Simulation summary

Pd2La2O7 in Fd-3m
functional: r²SCAN
E_form: -2.0 eV atom⁻¹

Yb2O2Se in P-3m1, (0001) surface, ending in O over Yb
functional: r²SCAN
E_vac − EF: 5.2 eV

Ti2MnSr3O9 in P-3m1
functional: r2SCAN+U
energy above the convex hull: 0.0 meV atom⁻¹
theoretical density: 5.32 g cm⁻³

Y5Te5S2 in C2/m
functional: r2SCAN+rVV10
ε2 at 0.5 eV excluding the intraband (Drude) term: 5.7
ε2 at 0.75 eV excluding the intraband (Drude) term: 4.1
ε2 at 1 eV excluding the intraband (Drude) term: 4.3
ε2 at 1.25 eV excluding the intraband (Drude) term: 3.3
ε2 at 1.5 eV excluding the intraband (Drude) term: 1.7
ε2 at 2 eV excluding the intraband (Drude) term: 1.3

Co2LaB2 in I4/mmm
functional: r²SCAN
bulk modulus: 144 GPa

Rh2SmB2C in I4/mmm
functional: r²SCAN
ε2 at 0.5 eV excluding the intraband (Drude) term: 25
ε2 at 0.75 eV excluding the intraband (Drude) term: 27
ε2 at 1 eV excluding the intraband (Drude) term: 23
ε2 at 1.25 eV excluding the intraband (Drude) term: 21
ε2 at 1.5 eV excluding the intraband (Drude) term: 18
ε2 at 2 eV excluding the intraband (Drude) term: 17

Bi6O5F8 in P1
functional: r²SCAN
hole eff. mass (a direction): 5.9 m_e
mh* (13° from b): 33 m_e

SnAl2Au2 in I4/mmm
functional: r²SCAN
shortest Au–Al distance: 2.56 Å
shortest Au–Sn distance: 3.18 Å

BiYO3 in R3c
functional: r²SCAN
remark: signs depend on the cell's orientation
e15 component of the piezoelectric stress tensor: -1.83 C/m²
e22 component of the piezoelectric stress tensor: -1.61 C/m²
e31 component of the piezoelectric stress tensor: -3.17 C/m²
e33 component of the piezoelectric stress tensor: -1.87 C/m²

B2 RuAl in Pm-3m
functional: r²SCAN
elastic shear modulus: 116 GPa
E: 297 GPa
Poisson coefficient: 0.28
theoretical density: 8.02 g cm⁻³
bulk modulus −V(∂P/∂V): 223 GPa
universal anisotropy index A^U: 0.16
experimental value: shear modulus 106 GPa (polycrystal, experimental column of Table 8), Young's modulus 267 GPa, Poisson's ratio 0.28 (polycrystal, experimental column of Table 8), density 7.95 g/cm³ (B2), bulk modulus 208 GPa (polycrystal, experimental column of Table 8)

Na2ZnSiO4 in Pc
functional: r2SCAN shifted to the HSE06 gap
long-wavelength refractive index: 1.59
electronic dielectric constant: 2.53
refractive index at 589 nm: 1.61
birefringence Δn at long wavelengths: 0.008
birefringence Δn at 589 nm: 0.009
Abbe's number: 54

SnSc4Ge2 in I-42d
functional: r²SCAN
lightness (L*): 75
colour parameter a*: 1
yellowness (b*): 3
CIE 1976 a,b chroma: 3

Al3GaInAs5 in Imm2
functional: B1WC
theoretical minimum vertical band gap: 1.816 eV

TeSe2 in C2/m
functional: r2SCAN+rVV10
E_exfol: 15.2 meV Å⁻²
energy cost per atom of exfoliating a layer: 101 meV atom⁻¹
interlayer binding energy for an energetically more favourable stacking: 19.1 meV Å⁻²

MoSr3N4 in Pmn21
functional: r²SCAN
second-order elastic constant C11: 110 GPa
second-order elastic constant C12: 83.0 GPa
second-order elastic constant C13: 62.6 GPa
second-order elastic constant C22: 116 GPa
second-order elastic constant C23: 61.4 GPa
second-order elastic constant C33: 77.9 GPa

SrGe7P12 in R-3
functional: r²SCAN
ab-plane effective electron mass: 0.97 m_e
electron effective mass along c: 0.57 m_e